1. YScSb (space group P4/nmm): r²SCAN (remark: the magnetic order is undecided) largest local moment 0.30 Bohr magnetons, magnetization 0.05 T, absolute DOS spin polarization at E$_{F}$ 24 %, ferromagnetic stabilization energy relative to the lowest competing magnetic order 1 meV per magnetic atom
2. Li6Ni2CuN3 (space group R-3): PBEsol largest local moment 0.49 Bohr magnetons, magnetization 0.00 T, absolute DOS spin polarization at E$_{F}$ 0.00 %, ferromagnetic stabilization energy relative to the lowest competing magnetic order -19 meV per magnetic atom
3. maricite NaFePO$_{4}$: r²SCAN+U largest local moment 3.41 Bohr magnetons, magnetization 0.00 T, ferromagnetic stabilization energy relative to the lowest competing magnetic order -3 meV per magnetic atom
4. Cu$_{2}$MnAl Heusler alloy (space group Fm-3m, no. 225): r²SCAN largest local moment 3.73 Bohr magnetons, magnetization 0.86 T, absolute DOS spin polarization at E$_{F}$ 9 %, ferromagnetic stabilization energy relative to the lowest competing magnetic order 96 meV per magnetic atom [experiment: ordered moment 4 μB (Heusler, for Mn), saturation magnetisation 0.912 T (0 K)]
5. Al$_{4}$Mo$_{6}$O$_{15}$ (space group R-3c, no. 167): r²SCAN+U largest local moment 1.69 Bohr magnetons, magnetization 0.00 T, ferromagnetic stabilization energy relative to the lowest competing magnetic order -404 meV per magnetic atom
6. In15CrSe16S8 (space group Cm): r²SCAN+rVV10 (remark: the magnetic order is undecided) largest local moment 2.64 Bohr magnetons, magnetization 0.03 T, ferromagnetic stabilization energy relative to the lowest competing magnetic order 0.0 meV per magnetic atom
7. C15 YCo$_{2}$: r²SCAN largest local moment 1.47 Bohr magnetons, magnetization 0.50 T, absolute DOS spin polarization at E$_{F}$ 75 %, ferromagnetic stabilization energy relative to the lowest competing magnetic order 35 meV per magnetic atom [experiment: YCo2 (amorphous): saturation moment per atom 1.07 μB (approximate, moment per Co atom)]
8. layered LiCrO2 (space group R-3m): HSE06 largest local moment 2.43 Bohr magnetons, magnetization 0.00 T, ferromagnetic stabilization energy relative to the lowest competing magnetic order -49 meV per magnetic atom [experiment: ordered moment 2.68 μB (for Cr, neutron diffraction)]